We ran r2SCAN on RbCuO [I4/mmm] and found that its thermal expansion coefficient along the a axis at 300 K is 16.5 ppm/K, its thermal expansion coefficient along the b axis at 300 K is 16.5 ppm/K and its lattice thermal expansion coefficient (1/c)(dc/dT) at 300 K is 26.0 ppm/K.
When delta-Al3Ni2 [P-3m1] (+2.25% shear strain between [0001] and [11-20]) is calculated with MEAM (force field), the softest optical mode frequency at q = 0 (negative if unstable) is 201.0 1/cm.
When the interface of strontium stannate with Ba0.5Ca0.5Sn0.25Ti0.75O3 (substrate: KTaO3(001)) is calculated with a dielectric-dependent hybrid + SOC (remark: this method failed a lab check: barrier for electrons), the CBO (Ba0.5Ca0.5Sn0.25Ti0.75O3 − SrSnO3) is -0.296 eV.
We ran r2SCAN+U on barium copper nickel fluoride (Ba2Cu2NiF12) [P-1] and found that its C44 is 34.7 GPa, its C55 is 37.8 GPa, its C66 is 32.0 GPa, its C14 is -4.1 GPa, its C15 is 3.8 GPa and its C16 is 9.2 GPa.
We ran r2SCAN+U on Ni3P2O8 [P-1] and found that its C24 is -23.2 GPa, its C25 is -0.1 GPa, its C26 is 4.4 GPa, its C34 is 28.9 GPa, its C35 is 21.7 GPa and its C36 is 0.1 GPa.
When a Cu vacancy in ZnCu2SiSe4 [Pmn21] (in the growth regime where the defect forms most readily) is calculated with r2SCAN with HSE06 band edges, the ΔEf(q = 0) with the Fermi energy at the VBM is 0.71 eV and the ΔEf(q = -1) with the Fermi energy at the VBM is 0.79 eV.
We ran LDA on the intermetallic NbIr2(0 0 1) surface [I41/amd] (6.0 Å thick) and found that its vacuum work function is 5.17 eV.
We ran r2SCAN+rVV10 on Ac2SiI2 [R-3m] (at 600 K) and found that its lattice thermal conductivity κL in the a direction is 1.8 W/m-K, its κL along b is 1.8 W/m-K and its c-axis phonon thermal conductivity kph is 0.33 W/m-K.
When Fm-3m Al(111) on P-3m1 BaMg2P2(10-11), fit 2 is calculated with r2SCAN+rVV10 (remark: this method failed a lab check: work of separation), the work of separation per unit area is 0.786 J/m².
When intermetallic Ni4AgCu [Amm2] is calculated with HSE06 (remark: doubtful), the formation enthalpy is 0.05 eV/atom.
We ran r2SCAN on AlGaBP3 [Imm2] (lattice parameters set to GaAlBAs3 values) and found that its softest optical mode frequency at q = 0 (negative if unstable) is 121.0 1/cm.
When strontium gallium germanide (Sr2Ga5Ge) [Cmcm] is calculated with r2SCAN, the volume-normalised absorption cross-section of a small spherical particle in water over 400–700 nm is 11 μm²/μm³ and the volume-normalised absorption cross-section of a small spherical particle in water over 700–1350 nm is 4.4 μm²/μm³.
We ran GFN1-xTB (tight binding) on PbGe2Si5 [Pmm2] (under uniaxial strain of +2.4% in the [001] direction) and found that its E_strained − E_unstrained is 2.059 meV/atom and its uniaxial stress σ (positive in tension) is 0.417 GPa.
When copper zirconium arsenide (Cu2ZrAs2) [P-3m1] is calculated with HSE12s (remark: without LO-TO splitting), the highest phonon wavenumber at q = 0 (without LO–TO splitting) is 219 1/cm.
When iron gallium germanide (Fe4Ga11Ge) [P2/m] is calculated with r2SCAN, the site magnetic moment (max.) is 0.92 μ_B, the magnetisation μ0M is 0.00 T, the magnitude of the spin polarisation of the Fermi-level density of states is 0.00 % and the ferromagnetic stabilization energy relative to the lowest competing magnetic order is -11 meV per magnetic atom.
We ran r2SCAN+rVV10 on rubidium lithium aluminum phosphide (Rb2LiAlP2) [Ibam] and found that its magnitude of e²qQ/h at the Li site is 0.132 MHz, its highest-frequency Li NQR line is 0.066 MHz, its main component Vzz of the EFG tensor at Al is 0.25 ×10²¹ V/m², its ηQ(Al) is 0.32, its magnitude of e²qQ/h at the Al site is 0.883 MHz and its highest-frequency Al NQR line is 0.260 MHz.
When the intermetallic YZnSn(0001) surface [P63/mmc] (Y-terminated, with Zn beneath) is calculated with r2SCAN, the vacuum work function is 3.14 eV.
When monoclinic InTlS2 is calculated with HSE06, the calculated minimum direct energy gap is 2.44 eV and the mass density is 5.41 g/cm3. In the lab, it shows a smallest direct gap of 2.58 eV (layered, 10 K, absorption and reflection spectroscopy).
We ran r2SCAN+rVV10 on C12H24CaCl2N6O7 [C2] and found that its me* (DOS) is 8.6 m0, its Nc at 300 K is 6.3e+20 cm⁻³, its energy separation to the next conduction band is 0.00 eV, its effective mass of holes is 4.2 m0, its effective hole mass for density of states calculations is 11 m0 and its effective DOS Nv (T = 300 K) is 8.8e+20 cm⁻³.
When gold(111) on nickel germanide (210) (MnP type) is calculated with r2SCAN+rVV10, the interface separation energy is 2.09 J/m², the work of adhesion (capped at twice the metal surface energy) is 2.09 J/m², the equilibrium wetting angle θeq is 45 degrees and the interface spacing is 1.74 angstrom.
When titanium zinc nitride (Ti3Zn2N) [P4132] is calculated with r2SCAN, the magnetic moment per atom is 0.38 Bohr magnetons per atom.
When Zr6PdP2 [P-62m] is calculated with r2SCAN, the calculated band-gap energy is 0.00 eV.
When orthorhombic MgSiN2 [Pna21] is calculated with r2SCAN, the N rms displacement ⟨u²⟩^(1/2) per Cartesian component at 0 K is 4.9 pm, the N rms displacement ⟨u²⟩^(1/2) per Cartesian component at 300 K is 6.1 pm, the Mg rms displacement ⟨u²⟩^(1/2) per Cartesian component at 0 K is 4.9 pm, the Mg rms displacement ⟨u²⟩^(1/2) per Cartesian component at 300 K is 6.8 pm, the Si rms displacement ⟨u²⟩^(1/2) per Cartesian component at 0 K is 3.8 pm and the Si rms displacement ⟨u²⟩^(1/2) per Cartesian component at 300 K is 5.1 pm.
When CdSiO3 [P21/c] (temperature: 300) is calculated with Boltzmann equation in r2SCAN+rVV10, the minimum principal component of κph(300 K) from the BTE at the r²SCAN level is 1.59 W/m-K, the lattice thermal conductivity anisotropy ratio κ_max/κ_min at 300 K (BTE, r2SCAN) is 1.52, the mode-averaged phonon linewidth normalized by frequency at 300 K in r2SCAN with van der Waals corrections is 3.6 % and the wave-like tunneling fraction of the lattice thermal conductivity at 300 K from r2SCAN with van der Waals corrections is 32 %.
When intermetallic CaZr3Rh4 [R-3m] is calculated with r2SCAN, the bulk resistivity times mean free path along the axis where the product is largest is 14.3 ×10⁻¹⁶ Ω m².
When SiTe [Cmc21] (under uniaxial strain of +1.5% in the [001] direction) is calculated with SCAN0, the calculated Eg^dir is 1.928 eV.
When calcium lead hydride (Ca3PbH2) [Cmcm] is calculated with r2SCAN, the bulk modulus K is 37 GPa.
When Ga3AgAs2Se2 [P-4m2] is calculated with r2SCAN (remark: signs depend on the cell's orientation), the piezo constant e15 is 0.02 C/m2 and the piezo constant e31 is -0.03 C/m2.
We ran r2SCAN on NiAs-type ScTe [P63/mmc] (-2% uniaxial strain along [1-100]) (remark: without LO-TO splitting) and found that its highest phonon wavenumber at q = 0 (without LO–TO splitting) is 217 1/cm.
We ran r2SCAN+rVV10 on Rb2TeCl2F4 [I4/mmm] and found that its electron mass parallel to the c-axis is 0.47 m0.
When AlTaO4 [P21/c] (at 600 K) is calculated with r2SCAN, the phonon frequency below which 50% of the heat is carried for a grain size of 100 nm is 99 1/cm and the phonon frequency below which 90% of the heat is carried for a grain size of 100 nm is 295 1/cm.
When gold antimonide (Au5Sb) [P4/mmm] is calculated with r2SCAN, the mean Bader charge on gold atoms is -0.13 e and the mean Bader charge on antimony atoms is 0.64 e.